Simulation summary

1. HfPdTe$_{4}$ (P$\bar{3}$m1, No. 164): DFT (LDA) (remark: doubtful) N(E) within ~0.4 eV of E$_{F}$ 0.431 states/eV per atom
2. TaNi$_{4}$P$_{2}$ (P4$_{2}$/mnm, No. 136): DFT-r2SCAN interband imaginary permittivity ε″ at 0.5 eV 86, interband imaginary permittivity ε″ at 0.75 eV 69, interband imaginary permittivity ε″ at 1 eV 41, interband imaginary permittivity ε″ at 1.25 eV 28, interband imaginary permittivity ε″ at 1.5 eV 21, interband imaginary permittivity ε″ at 2 eV 16
3. YGaF$_{6}$ (Fm$\bar{3}$m, No. 225): PET-MAD-S 1.6+D3(BJ) (machine-learned potential) lowest zone-centre optic mode frequency (negative when imaginary) -49.03 1/cm
4. BaAg$_{2}$Ta$_{2}$O$_{7}$ (I4/mmm, No. 139): DFT-r2SCAN average Bader volume per Ag atom 19.0 Å³, average Bader volume per Ba atom 20.1 Å³, average Bader volume per Ta atom 9.2 Å³, average Bader volume per O atom 13.4 Å³
5. β-GaS (P63/mmc), -1.5% uniaxial strain along [11-20]: r2SCAN+D4 calculated minimum direct band gap 2.418 eV [experimental value: unstrained GaS (P63/mmc): smallest direct gap = 3.05 eV]
6. Ni$_{2}$Ge(BO$_{3}$)$_{2}$ (R$\bar{3}$, No. 148): r2SCAN+U+rVV10 second-order elastic constant C$_{11}$ 294 GPa, second-order elastic constant C$_{12}$ 109 GPa, second-order elastic constant C$_{13}$ 74.1 GPa, second-order elastic constant C$_{33}$ 186 GPa, second-order elastic constant C$_{44}$ 38.3 GPa, second-order elastic constant C$_{14}$ -13.9 GPa
7. FePtCl$_{6}$ (C2/c, No. 15): r2SCAN+U+rVV10 Weiss constant θ -3.9 K
8. AgCuF$_{4}$ (I4/mcm, No. 140): r2SCAN+U reflectance dip wavelength 660 nm, reflectance at the local minimum of the reflection spectrum 2 %